Formula, Space group, System, measured, Theory, Remark, Theoretical bandgap energy [eV]
BaAgKCl4, "P2_1/m, No. 11", -, -, HSE06, -, 4.7
V(BF4)2, C2/m, -, -, HSE06, -, 5.1
C10H8CoN14, "C2/c, No. 15", -, -, r²SCAN+rVV10, -, 1.5
AuPtBaGe2, "I-4m2, No. 119", -, -, HSE06, -, 0.0
CrV5, "Cmmm, No. 65", -, -, PBEsol, -, 0.0
Fe5Sr4BaO15, "P4/mmm, No. 123", -, -, HSE06, -, 0.0
Li3Tl3ZnBr8, R-3m, -, -, HSE06, -, 2.6
Ba2NiH6, Cmce, -, -, HSE06, -, 2.7
In6P5As(100) surface, "C2, No. 5", 12.5 Å slab, -, r²SCAN+D3(BJ)-ATM, -, 1.3
SnAlTe3, "P-31m, No. 162", biaxially strained by -1% in the (0001) plane, -, HSE06, -, 1.2
AlPt7, "Fm-3m, No. 225", under 2 GPa, -, HSE06, -, 0.0
CdMg3S4, "I-42m, No. 121", -, -, DD-r²SCANH with spin-orbit coupling, -, 4.8
Pb2RuBaO6, "R-3, No. 148", using the CaRuPb2O6 cell parameters, -, revTPSS, -, 0.0
Bi2Se2Te, Immm, "(100) surface, 10.6 Å film", "bulk Bi2Se2Te (alloy, R-3m): band gap 0.25 eV (ARPES at 10-80 K)", PBEsol, -, 0.5
InAg6F12, "R-3, No. 148", -, -, r2SCAN, -, 0.1
Hg2P2Se6, "C2/c, No. 15", -, -, HSE06, -, 1.9
ScOI, Pmmn, -, -, HSE06, -, 3.1
DyNd2Tl3Se6, "C2/m, No. 12", -, -, HSE06, 4f levels left out, 1.7
CuCl2, Pnma, -, -, HSE06, -, 2.5
IrMo, "Pnma, No. 62", -, "IrMo (Pmma): band gap 0 eV (a metal, no gap)", PBEsol, -, 0.0
LaSeO3F(001) surface, "P2_1/m, No. 11", 13.4 Å slab, -, HSE06, -, 5.3
Ca2KRbP2, "P4mm, No. 99", -, -, HSE06, -, 2.3
Cu2MgSi, "Cmcm, No. 63", -, -, HSE06, -, 0.0
AlGaAg2Se2S2, "C2, No. 5", -, -, HSE06, -, 2.3
Sr2LiKCl6, "R3, No. 146", -, -, HSE06, -, 6.8
Pb2V2O11Se2, "P-1, No. 2", -, Pb2V2O11Se2 (triclinic): band gap 2.39 eV, HSE06, -, 3.7
GaP, "I4mm, No. 107", -, "GaP (sphalerite, F-43m): band gap 2.35 eV (298 K)", HISS, -, 0.0
C6F15P, "R-3, No. 148", -, -, r²SCANh, -, 6.2
MoTa4, "R-3m, No. 166", under uniaxial strain of +0.75% in the [11-20] direction, -, HSE06, -, 0.0
Sn5Al12CdO24, "Pm, No. 6", -, -, r²SCANh, -, 4.2
IrSrAs2, "Cmcm, No. 63", -, -, r2SCAN, -, 0.0
AgTaO7Se2, "Cmcm, No. 63", -, "band gap 3.55 eV (powder, 295 K, diffuse reflectance)", HSE06, -, 3.7